{"compound": "InScGe₂O₇", "space_group": "C2, no. 5", "method": "SevenNet-0+D3(BJ) (machine-learned potential)", "ΔH_f [eV/atom]": -2.18}
{"compound": "Li₈Sb₂Te", "space_group": "Immm, no. 71", "method": "r²SCAN shifted to the HSE06 gap", "long-wavelength limit of the optical refractive index n_∞": 2.71, "high-frequency dielectric constant": 7.35, "589 nm refractive index": 3.08, "static electronic birefringence": 0.071, "589 nm birefringence": 0.209, "direct optical absorption onset E_onset at 1 μm⁻¹ [eV]": 2.22}
{"compound": "Sr₅CaO₆", "space_group": "C2/m, no. 12", "method": "r2SCAN", "m_e* at 34° from the (100) plane normal [m_0]": 0.52, "m_e*[010] [m_0]": 0.53, "m_e* at 34° from c [m_0]": 0.56}
{"compound": "θ-Al2O3", "space_group": "C2/m", "system": "Ga on Al's site next to a vacancy of Al", "method": "PBE0", "remark": "Ga_Al–v_Al(-3) may not be converged", "charge-state transition level (3-/2-) referenced to the VBM [eV]": 2.81}
{"compound": "Ga₂Al₄O₉", "space_group": "C2/c, no. 15", "system": "pH: 7", "method": "a Pourbaix diagram (r²SCAN, with tabulated energies of ions and oxides)", "energy above the Pourbaix hull at pH = 7 and E = 1.23 V [eV/atom]": 0.03, "atomic fraction lost to dissolution or gas evolution at pH 7 and 1.23 V (excluding O and H) [%]": 0.00, "Pilling–Bedworth ratio for the O-containing solids formed at pH 7 and 1.23 V": 1.8}
{"compound": "YBiTe", "space_group": "P4/nmm, no. 129", "system": "spin-orbit: if heavy", "method": "the bands' velocities (r²SCAN, with PBEsol's spin-orbit correction)", "r2SCAN plasma energy including any spin-orbit correction [eV]": 2.59}
{"compound": "C40 chromium disilicide", "space_group": "P6₂22, no. 180", "system": "ε_biax = -1.5% in the (0001) plane, all other strains zero", "experimental value": "unstrained CrSi2 (C40, P6222): band gap = 0.35 eV (single crystal)", "method": "revM11", "calculated VBM–CBM gap [eV]": 6.15}
{"compound": "LiSr3RuO6", "space_group": "R-3c", "method": "r2SCAN", "Néel temperature [K]": 72, "mean-field critical temperature [K]": 102, "Weiss temperature [K]": -101, "total magnon bandwidth W_mag [meV]": 18, "highest magnon speed [km s⁻¹]": 12, "lowest magnon velocity [km s⁻¹]": 7.1}
{"compound": "Pd₄Cu₃Zn₂", "space_group": "P-3m1, no. 164", "method": "r2SCAN", "⟨V_Bader⟩(Pd) [Å³]": 16.0, "⟨V_Bader⟩(Cu) [Å³]": 11.5, "⟨V_Bader⟩(Zn) [Å³]": 10.9}
{"compound": "Ti₂Co", "space_group": "I4/mmm, no. 139", "system": "(100) slab, film 11.8 angstroms in thickness", "method": "r2SCAN", "remark": "doubtful: it includes the strain energy of another functional's geometry", "specific surface energy [J m⁻²]": 2.49}
{"compound": "CrTiS₃", "space_group": "R-3, no. 148", "method": "r2SCAN", "avg. Bader charge (Cr) [e]": 1.38, "avg. Bader charge (Ti) [e]": 1.76, "avg. Bader charge (S) [e]": -1.04}
{"compound": "Pt₉Al₂Sb", "space_group": "P4/mmm, no. 123", "method": "r2SCAN", "ΔH_f [eV/atom]": -0.55}